Simulation summary

DFT (PBEsol) predicts that Ba2SiO4 (space group Fddd) (remark: without LO-TO splitting) has a highest zone-center phonon frequency of 855 cm-1. As measured, Ba2SiO4 (Pnma) has a highest zone-centre phonon of 910 cm⁻¹ (powder, Raman).

DFT (PBEsol) predicts that D03 GaFe3 (applied [001]–[110] shear of +2.25%) (remark: without LO-TO splitting) has a highest zone-center phonon frequency of 298 cm-1.

r2SCAN+D3(BJ) predicts that In2LiNaTe4 (space group I-4) (remark: without LO-TO splitting) has a highest zone-center phonon frequency of 282 cm-1.

r2SCAN+D3(BJ) predicts that Sb4Te4I3Cl (space group Cm) (remark: without LO-TO splitting) has a highest zone-center phonon frequency of 195 cm-1.

DFT (PBEsol) predicts that SnTi3 (space group Pm-3m) (-1.6% (001) biaxial strain) (remark: without LO-TO splitting) has a highest zone-center phonon frequency of 261 cm-1.

PET-MAD-S 1.6 (machine-learned potential) predicts that Cd3MgSeTe3 (space group P3m1) (+0.75% [11-20] uniaxial strain) (remark: without LO-TO splitting) has a highest zone-center phonon frequency of 268 cm-1.

DFT (PBEsol) predicts that TaAg2Al2Ge (space group I4/mmm) (remark: without LO-TO splitting) has a highest zone-center phonon frequency of 285 cm-1.

PET-MAD-S 1.6 (machine-learned potential) predicts that InRu2Y3 (space group P4/mmm) (remark: without LO-TO splitting) has a highest zone-center phonon frequency of 216 cm-1.